Simulation summary

[r2SCAN meta-GGA] cubic Ho₆Hf₂N₇ (space group Fm3̄m): volumetric mass density = 11.14 g/cm3, decomposition energy ΔE_d (compound minus competing phases) = 85 meV atom⁻¹, electronic density of states at the Fermi level N(E_F) = 0.21 per eV per atom
[r2SCAN+rVV10] monoclinic NbTeI (space group Cm): volumetric mass density = 6.50 g/cm3, decomposition energy ΔE_d (compound minus competing phases) = 42 meV atom⁻¹, cohesion energy = 4.15 eV atom⁻¹
[DFT (PBEsol)] zinc-blende boron phosphide (space group F4̄3m), +1% uniaxial strain along [111]: longitudinal wave speed c_L in a polycrystal = 11.28 km/s, transverse elastic wave velocity in the polycrystal = 7.360 km/s, θ_D^el = 1060 K; vs observed: unstrained BP (F-43m): Debye temperature = 985 K
[r2SCAN meta-GGA] LaTiTaO6 (space group Pna21): formation energy from the elements = -3.48 eV atom⁻¹
[r2SCAN meta-GGA] Fe3Sb (space group Pm-3m): volumetric mass density = 8.40 g/cm3, cohesion energy = 4.04 eV atom⁻¹, electronic density of states at the Fermi level N(E_F) = 0.48 per eV per atom
[DFT (PBEsol)] trigonal ordered In₀.₅Al₀.₅P (space group P3m1): static dielectric constant = 11.8
[DFT (PBE)] B1 lead sulfide, (001) slab, 14.7 Å film: surface electron affinity χ = 3.53 eV; vs observed: PbS (Fm-3m): surface electron affinity = 4.6 eV (300 K)
[r2SCAN+rVV10] trigonal Pt₃SbTe₂ (space group P3̄m1): volume = 22.6 Å3/atom
[PBEsol on HSE06 bands + SOC] berndtite (tin disulfide) (space group P3̄m1), -1.6% biaxial strain in the (0001) plane: spherically averaged electron mobility μ_n (300 K) = 73.79 cm² V⁻¹ s⁻¹, electron mobility (strain-plane average, 300 K) = 80.95 cm² V⁻¹ s⁻¹, electron mobility μ_⊥ (perpendicular to the strained plane, T = 300 K) = 59.48 cm² V⁻¹ s⁻¹, directionally averaged hole mobility at 300 K = 19.00 cm² V⁻¹ s⁻¹, average μ_h in the strain plane at 300 K = 22.17 cm² V⁻¹ s⁻¹, hole drift mobility perpendicular to the plane of strain (T = 300 K) = 12.66 cm² V⁻¹ s⁻¹; vs observed: SnS2 (P-3m1): electron mobility = 46 cm²/(V s) (single crystal, 298 K, n-type, vapor transport, annealed 500 C in <1 atm sulfur)
[r2SCAN meta-GGA] DyAl3 (space group Pm-3m) (remark: 4f moments left out): total magnetic moment per atom = 0.00 Bohr magnetons per atom
[DFT (PBEsol)] zinc-blende InP (space group F-43m), at 3 GPa: a = 5.795 Å, volumetric mass density = 4.977 g/cm3, average nearest-neighbor distance = 2.509 Å, shortest P nearest-neighbour distance = 2.509 Å, longest P–neighbour distance in the first coordination sphere = 2.509 Å, volumetric strain = -3.978 %; vs observed: InP (F-43m) at ambient pressure: density = 4.791 g/cm³ (300 K); InP (zincblende, F-43m) at ambient pressure: a = 5.869 Å (table headed low temperature)
[PBEsol, at 300 K with vibrations] FeAl3 (space group P42/mnm): PBEsol volume at 300 K including vibrational effects = 15.38 Å3/atom
[r2SCAN meta-GGA] BaSrCa2 (space group P4mm): total magnetic moment per atom = 0.00 Bohr magnetons per atom
[PET-MAD-S 1.6 (machine-learned potential)] trigonal Ti₂PtAl (space group P3m1): minimum optical phonon frequency ω_min at the Γ point (imaginary modes negative) = 87.89 cm⁻¹
[r2SCAN+rVV10] hexagonal ordered ZrBr₁.₅Cl₁.₅ (space group P6̄2m): formation energy from the elements = -1.84 eV atom⁻¹
[DFT (PBE)] delta-hafnium nitride: bulk elastic modulus = 275 GPa; vs observed: bulk modulus = 306 GPa (rock salt, from single-crystal elastic constants)
[DFT (PBEsol)] trigonal ordered In₀.₅Ga₀.₅N (space group P3m1), -1.2% biaxial strain in the (0001) plane: effective mass of electrons = 0.05 m_0
[MEAM (force field)] gamma-TiAl (space group P4/mmm) (remark: without LO-TO splitting): top zone-centre optical mode = 387 cm⁻¹
[r2SCAN+rVV10] monoclinic Ba₃AsBr₃ (space group P2/m): formation energy from the elements = -2.14 eV atom⁻¹
[r2SCAN meta-GGA] orthorhombic Ti₂NbB₄ (space group Pmm2): intrinsic resistivity at 300 K = 10.7 μΩ-cm
[DFT (PBEsol)] fcc lanthanum (remark: doubtful): isotropically averaged linear thermal expansion coefficient (TEC) at 300 K = 1.457 ×10⁻⁶ K⁻¹, mean Gruneisen parameter ⟨γ⟩ (300 K) = 0.091; vs observed: La (P63/mmc): Grüneisen parameter = 1 (approximate); La (α, P63/mmc): linear thermal expansion coefficient = 4.9 10⁻⁶/K (298 K)
[r2SCAN+rVV10] rhombohedral sodium hexafluorophosphate (space group R3̄): volume = 15.1 Å3/atom; vs observed: NaPF6 (Fm-3m): volume = 13.79 Å³/atom (diffraction)
[the Bethe-Salpeter equation (on r2SCAN's bands)] cubic sodium oxide (space group Fm3̄m): BSE binding energy of the lowest singlet exciton = 0.637 eV, energy of the first bright exciton relative to the lowest singlet exciton = 0.000 meV, total oscillator strength of the lowest bright exciton = 3.64 per nm³, first bright exciton's oscillator strength in its most strongly absorbed polarisation = 3.6 per nm³, E(S_1) − E(T_1) = 97.5 meV
[r2SCAN meta-GGA] AlB2-type vanadium diboride (space group P6/mmm): minimum optical phonon frequency ω_min at the Γ point (imaginary modes negative) = 479.5 cm⁻¹, ab-plane electron-phonon resistivity at 300 K = 9.316 μΩ-cm, ρ_c (phonon-limited, 300 K) = 6.522 μΩ-cm, electron-phonon mass enhancement parameter λ = 0.319, conduction-electron mean free path at 300 K = 9.420 nm; vs observed: resistivity = 13 μΩ cm, resistivity = 22.7 μΩ cm (293 K)
[DFT (PBE)] B19 WIr, -0.75% biaxial strain in the (001) plane: DOS within ~0.2 eV of E_F = 0.631 states/eV per atom, avg. Fermi velocity v_F = 5.666 10⁵ m/s, E(ε) − E(0) = 3.932 meV atom⁻¹, mean in-plane stress σ_∥ (positive = tensile) = -5.535 GPa
[r2SCAN meta-GGA] tetragonal KNbWO₆ (space group P4₁): ion-clamped dielectric constant (r²SCAN) = 4.25
[DFT (PBEsol)] monoclinic ordered In₀.₂₅Al₀.₇₅N (space group Cm), +3% uniaxial strain along [010]: direction-averaged hole mass m_h (harmonic mean) = 1.082 m_0, E(ε) − E(0) = 7.947 meV atom⁻¹, applied uniaxial stress (σ > 0 for tension) = 7.292 GPa
[DFT (PBE)] fluorite-type lanthanum dihydride, +0.5% biaxial strain in the (001) plane: minimum optical phonon frequency ω_min at the Γ point (imaginary modes negative) = 794.5 cm⁻¹
[DFT (PBEsol)] orthorhombic AuGa₂Al₃ (space group Cmcm), wavelength: 300, thickness: 10: b* = -1, C* = 2, flat-surface solar absorptance = 19 %, visible light transmission (VLT) at 10 nm film thickness = 10 %, spectral bandwidth of optical hyperbolicity = 0.00 eV, polarization-dependent reflectance difference (300 nm) = 6 points
[optB88-vdW] rhombohedral Al₂Se₂Te (space group R3m): DOS within ~0.2 eV of E_F = 0.197 states/eV per atom
[DFT (PBE)] cubic Tl₃VSe₄ (space group I4̄3m): minimum optical phonon frequency ω_min at the Γ point (imaginary modes negative) = 28.38 cm⁻¹, mean clamped-ion dielectric constant = 8.660, isotropically averaged refractive index n(λ → ∞) = 2.943, birefringence n_∥ − n_⊥ relative to the optic axis = 0.000
[r2SCAN meta-GGA] rhombohedral Ra₃Dy₄O₉ (space group R3̄c), no spin: volumetric mass density = 8.74 g/cm3